DFT results

## tetragonal Ba2TaSnO6 (P4/mmm, No. 123), ε = +1.5% along [110], all other strain components zero
DFT-PBEsol results
theoretical band gap: 0.00 eV

## tetragonal Cs2CI (I-42d, No. 122)
DFT-HSE06 results
theoretical band gap: 3.66 eV

## TbRuGa3 (Pm-3m)
DFT-r2SCAN results
remark: 4f levels left out
theoretical band gap: 0.00 eV

## C10H10N4O6 (Fdd2)
DFT-HSE06 results
theoretical band gap: 3.39 eV

## tetragonal Sc2Te (P4/nmm, No. 129)
AM05 results
theoretical band gap: 0.00 eV

## PrNi2In (Pmma)
DFT-HSE06 results
theoretical band gap: 0.00 eV

## monoclinic CuNbO3 (P21/c, No. 14)
DFT-PBEsol results
theoretical band gap: 0.73 eV
experimental value: CuNbO3 (monoclinic, C2/m): band gap 2.0 eV

## CsLi6NbO6 (R-3m)
DFT-HSE06 results
theoretical band gap: 5.34 eV

## monoclinic Cr2ZrTiN4 (C2/m, No. 12), ferromagnetic alignment
DFT-HSE06 results
theoretical band gap: 0.00 eV

## rhombohedral Fe3Mo3Ge2 (R32, No. 155)
DFT-PBEsol results
theoretical band gap: 0.00 eV

## TiPt2S5Se (P3m1), -1% biaxial strain in the (0001) plane
r²SCAN+D3(BJ) results
remark: doubtful: the gap is so narrow that the bands may be crossed or inverted
theoretical band gap: 0.08 eV

## Cs2CdPH (P21/m)
DFT-HSE06 results
theoretical band gap: 2.32 eV

## Ge3O4 (P21/c), +0.75% uniaxial strain along [001]
DFT (LDA) results
theoretical band gap: 2.34 eV

## orthorhombic Cs2RbPO4 (Imm2, No. 44)
DFT-HSE06 results
theoretical band gap: 4.75 eV

## RaPb2TeSe2 (Cmcm)
DD-r²SCANH with spin-orbit coupling results
theoretical band gap: 0.91 eV

## monoclinic InAl2P2As(010) slab (Cm, No. 8), 8.0-Å-thick slab
DFT-HSE06 results
theoretical band gap: 2.08 eV

## orthorhombic C15H8F2O (Pmn21, No. 31)
DFT-HSE06 results
theoretical band gap: 3.61 eV

## orthorhombic PtTe (Cmcm, No. 63)
DFT-HSE06 results
theoretical band gap: 0.00 eV
experimental value: PtTe (R-3m): band gap 0 eV (a metal, no gap)

## rhombohedral Co3Al3Si (R-3m, No. 166)
HISS results
theoretical band gap: 0.00 eV

## Ba2CuOsO6 (I4/mmm)
DFT-r2SCAN results
theoretical band gap: 0.00 eV

## cubic Sr3Co4Si4 (I-43m, No. 217)
DFT-r2SCAN results
theoretical band gap: 0.00 eV

## monoclinic Mg3ZnSi2O8 (Cm, No. 8)
DFT (LDA) results
theoretical band gap: 3.72 eV

## Mn2SnSe4 (Cmmm)
DFT-HSE06 results
theoretical band gap: 0.80 eV

## trigonal MnTeSe (P3m1, No. 156)
DFT-HSE06 results
theoretical band gap: 0.00 eV